{"formula": "LaY5S6", "sg": "C2/m", "case": "(001) surface, ending in half a plane of LaY2 over 3 S", "xc": "r²SCAN", "work function φ [eV]": 3.00}
{"formula": "BaMnN2", "sg": "#64", "xc": "r²SCAN", "nearest-neighbour bond length d(Mn–N) [Å]": 1.79, "nearest-neighbour bond length d(Ba–N) [Å]": 2.78}
{"formula": "calcium zirconium borate (CaZr(BO3)2)", "sg": "#148", "xc": "r²SCAN", "average on-site force constant of Ca [N/m]": 113, "average on-site force constant of Zr [N/m]": 358, "average on-site force constant of B [N/m]": 612, "average on-site force constant of O [N/m]": 321}
{"formula": "ZrN (100) (Fm-3m)/RhSi (100) (P2_13) stack", "xc": "r2SCAN+rVV10", "work per unit area to separate the interface into two free surfaces [J m-2]": 2.47, "minimum interfacial distance [Å]": 2.30, "work function difference (ZrN minus RhSi) [eV]": -2.44}
{"formula": "wurtzite zinc oxide", "sg": "#186", "case": "-3% biaxial (10-10) strain at constant perpendicular cell length", "xc": "Tersoff (force field)", "lowest zone-center optical phonon frequency (negative if imaginary) [cm^-1]": 146.5}
{"formula": "AlP3Sr3", "sg": "#64", "case": "H_i, in the growth environment that most promotes this defect", "xc": "r2SCAN+rVV10 with HSE06 band edges", "defect formation energy at the valence band maximum (q = +1) [eV]": -0.04, "defect formation energy at the valence band maximum (q = -1) [eV]": 2.70}
{"formula": "AuSn4 (010) (Ccce)/Sr2Nb5O9 (001) (P4/mmm) stack", "xc": "r2SCAN+rVV10", "work per unit area to separate the interface into two free surfaces [J m-2]": 1.02, "minimum interfacial distance [Å]": 3.38, "work function difference (AuSn4 minus Sr2Nb5O9) [eV]": 2.60}
{"formula": "RuO2 (100) (P4_2/mnm)/ScNiSb (110) (F-43m) stack", "xc": "r2SCAN+rVV10", "minimum interfacial distance [Å]": 1.86, "interface dipole (ID) [eV]": 1.78}
{"formula": "InSb2Zn2", "sg": "#139", "xc": "r2SCAN+rVV10", "reflectance (λ = 450 nm) [%]": 61, "reflectance (λ = 550 nm) [%]": 45, "reflectance (λ = 633 nm) [%]": 47, "reflectance (λ = 650 nm) [%]": 48}
{"formula": "skippenite (Bi2Se2Te)", "case": "+3.6% strain applied along the [0001] axis", "experiment": "unstrained Bi2Se2Te (alloy, R-3m): band gap = 0.25 eV (ARPES at 10-80 K)", "xc": "BEEF-vdW", "computed energy gap [eV]": 1.03}
{"formula": "Ca4Hf4O11", "sg": "#6", "xc": "r²SCAN", "remark": "signs depend on the cell's orientation", "piezoelectric constant d31 [pC/N]": -1.0, "piezoelectric constant d32 [pC/N]": -0.1, "piezoelectric constant d33 [pC/N]": -1.3, "piezoelectric constant d35 [pC/N]": -3.9}
{"formula": "F8InNa2Zn", "sg": "#10", "xc": "r²SCAN", "electron DOS mass mde [m₀]": 24, "conduction band effective density of states Nc at 300 K [per cm³]": 2.9e+21, "mh* [m₀]": 26, "DOS effective mass m*_DOS (holes) [m₀]": 19, "effective valence band density of states (300 K) [per cm³]": 2.2e+21, "energy offset ΔE to the next same-spin valence band [eV]": 0.07}